With r2SCAN meta-GGA, we obtain for tetragonal ZnCu2Pd [P4/mmm, tetragonal] a L* of 85, a CIELAB red-green coordinate a* of 1, a CIELAB b* of 5 and a C* of 5. Calculations on cubic ZnCu2Ti [F-43m, cubic] with r2SCAN meta-GGA yield a volume per atom of 13.1 Å3/atom. Calculations on monoclinic WNb6 [C2/m, monoclinic] with GGA-PBEsol yield a lowest zone-center optical phonon frequency (negative if imaginary) of 95.52 cm⁻¹. Calculations on amorphous silicon magnesium scandium oxynitride (Si0.56Mg0.32Sc0.12O1.023N0.398) with r2SCAN meta-GGA (remark: a learned potential made the glass) yield an energy of formation (E_form) of -2.445 eV per atom. Calculations on VIr7 [Fm-3m] with optB86b-vdW yield a DOS near EF (about ±0.4 eV) of 0.814 states/eV per atom. With r2SCAN meta-GGA, we obtain for tetragonal Ga2NiMgBa [P4/mmm, tetragonal] a volume-normalized absorption cross section of a small nanosphere in water (400–700 nm) of 14 μm²/μm³ and a volume-normalized absorption cross section of a small nanosphere in water (700–1350 nm) of 4.6 μm²/μm³. With r²SCAN+rVV10, we obtain for C4H8N10O2 [P-1] a 2p orbital population per C atom (occupied states) of 2.2, a band center ε_2p − E_VBM of occupied C states of -6.22 eV, a 1s orbital population per H atom (occupied states) of 0.5, a band center ε_1s − E_VBM of occupied H states of -7.45 eV, a 2p orbital population per O atom (occupied states) of 4.7 and a band center ε_2p − E_VBM of occupied O states of -3.48 eV. Calculations on monoclinic Au2NiMgO6 [C2/c, monoclinic] with r²SCAN+U yield an unsigned quadrupole coupling constant (QCC) of Ni of 6.75 MHz and a Ni NQR frequency ν_NQR (highest line) of 3.49 MHz. Calculations on orthorhombic CsH2As [Amm2, orthorhombic] with r2SCAN meta-GGA yield a volume per atom of 24.0 Å3/atom. With r2SCAN meta-GGA, we obtain for orthorhombic OsNiY [Imma, orthorhombic] a shear modulus of 64 GPa and an elastic modulus (E) of 170 GPa. With r²SCAN+rVV10, we obtain for monoclinic C10H22Br2N2 [C2/c, monoclinic] an unsigned quadrupole coupling constant (QCC) of Br of 71.7 MHz and a Br NQR frequency ν_NQR (highest line) of 36.1 MHz. With PBEsol with spin–orbit coupling, we obtain for Hf2Ni [I4/mcm] a temperature coefficient of resistance (TCR) at room temperature of 0.35 % per K, a volume resistivity at 77 K of 32 μΩ·cm, a ρ_wire (8 nm, 300 K, best of three axes) of 140 μΩ·cm, a current-weighted electron mean free path at room temperature of 2.1 nm, a Drude relaxation time at room temperature of 12 fs and an electronic contribution to the thermal conductivity at room temperature (Wiedemann–Franz law) of 4.5 W m⁻¹ K⁻¹. Calculations on trigonal Sn2Bi2Te5 [P-3m1, trigonal] with r²SCAN+rVV10 yield a shear modulus of 22.3 GPa, an elastic modulus (E) of 55.0 GPa, a Poisson's ratio ν of 0.23, a theoretical density of 7.11 g cm⁻³, a bulk modulus of 33.2 GPa and an elastic anisotropy (universal index) of 1.7. With r²SCAN shifted to the HSE06 gap, we obtain for Li5TiP3 [C2/c] a calculated excess of the optical onset over the energy gap of 0.27 eV, a photon energy at which the direct absorption coefficient reaches 10 μm⁻¹ of 1.97 eV, an absorption coefficient at 589 nm from direct transitions of 15 per μm and an ideal solar cell efficiency for a 0.5 μm thick absorber with direct absorption only of 24.3 %. Calculations on hexagonal perovskite barium vanadium trisulfide with r²SCAN with spin–orbit coupling yield an orbital moment per V atom (M ∥ c) of -0.031 Bohr magnetons, an orbital moment per S atom (M ∥ c) of 0.002 Bohr magnetons, a V orbital moment for magnetization along the a axis of -0.017 Bohr magnetons and a S orbital moment for magnetization along the a axis of 0.001 Bohr magnetons. Calculations on Cl [Cmce] (at 1.5 GPa) with HSE06+D3 (remark: without LO-TO splitting) yield a top zone-centre optical mode of 554 cm⁻¹. Experiment gives Cl (Cmce) at ambient pressure a highest zone-centre phonon of 539 cm⁻¹ (Raman spectroscopy). Calculations on an interstitial Pd atom (Pd_i) in wurtzite gallium mononitride [P6_3mc, hexagonal] with HSE06 hybrid DFT (remark: further charges may be stable) yield a mean phonon energy Eph for capture of an electron by the +1 charge state of 61 meV. Calculations on orthorhombic Zr5Hf [Cmmm, orthorhombic] with r2SCAN meta-GGA yield a hyperbolic window width of 0.00 eV and a mean imaginary part of the interband dielectric function from 800 to 2500 nm of 29. With r²SCAN+U, we obtain for monoclinic Ni2AgK3F9 [C2/m, monoclinic] an effective hole mass 2° away from the [10−1] direction of 0.94 m0, an effective hole mass 22° away from the [101] direction of 5.5 m0 and a m*h,b of 8.8 m0. With r2SCAN meta-GGA, we obtain for orthorhombic RuLa3 [Pnma, orthorhombic] an average frequency weighted by the La partial VDOS of 77 cm⁻¹ and an average frequency weighted by the Ru partial VDOS of 73 cm⁻¹. Calculations on a 2D sheet of monoclinic BiSb5SeTe8 [Cm, monoclinic] (number of layers: 1) with r²SCAN+D3(BJ) yield a cleavage energy of 0.30 J/m2. With r2SCAN meta-GGA, we obtain for orthorhombic Pt3Ni [Pnma, orthorhombic] a total magnetic moment per atom of 0.49 μ_B/atom. With r2SCAN meta-GGA, we obtain for tetragonal InAuZn2S4 [I-42m, tetragonal] a pressure derivative of the band gap of 41.7 meV/GPa, a calculated band-gap deformation potential dE_g/d ln V of -3.07 eV, a calculated direct band gap deformation potential ∂Eg,dir/∂ln V of -3.07 eV and a bulk modulus of 73.7 GPa. Calculations on a Co3Ir/a-ZrO2 gate stack with r2SCAN meta-GGA (remark: a learned potential made the glass) yield a work function Φ of the detached electrode of 4.453 eV and a work of separation W_sep without relaxation of 2.150 J/m2.